Simulation summary

MgGaAlS4 (I-4) / HSE06 / electronic permittivity: 4.42 / refractive index: 2.10 / birefringence: 0.031 / reflectance below the gap: 0.126 / electronic polarisability: 19.7 Å³ per formula unit
rhombohedral Au₂NiSr₆ (R-3) / r²SCAN / states at the Fermi level per eV per atom of its element (Sr 4d): 0.53 / states at the Fermi level per eV per atom of its element (Ni 3d): 0.18 / states at the Fermi level per eV per atom of its element (Au 5d): 0.021
(100)-oriented orthorhombic As₃Ga₂In₃Sb₂ surface (Imm2), film 6.5 angstroms in thickness / r2SCAN+D3(BJ)+SOC (remark: doubtful: it includes the strain energy of another functional's geometry) / surface energy: 0.66 J/m²
tetragonal Cu₄RuY₅ (P4/mmm) / r²SCAN / nearest neighbours (Y–Ru): 2.94 Å / nearest neighbours (Y–Cu): 2.98 Å
monoclinic CLa₃Te (P2₁/m) / r2SCAN+rVV10 / magnetisation: 0.063 T / spin polarisation at Fermi level: -29 %
C15 Fe₂Zr (Fd-3m), -0.5% (001) biaxial strain / PBEsol / density of states within about 0.2 eV of the Fermi level: 0.909 states/eV per atom / spin polarisation near the Fermi level: -18.99 % / largest spin moment on one atom: 1.695 μB / energy relative to the unstrained cell: 0.572 meV/atom / mean in-plane stress, positive in tension: -1.187 GPa [measured: Fe2Zr (Fd-3m): ordered moment = 2.11 μB (for Fe, leaving out a diffuse negative magnetisation, at 4.2 K, by polarised neutron diffraction, on a single crystal)]
tetragonal AgAlSe₄Si (I-4) / B1WC / theoretical smallest direct gap: 3.291 eV
monoclinic CeCl₆RbTl₂ (P2₁/c) / r2SCAN+U / energy above hull: 31 meV/atom / density: 4.09 g/cm³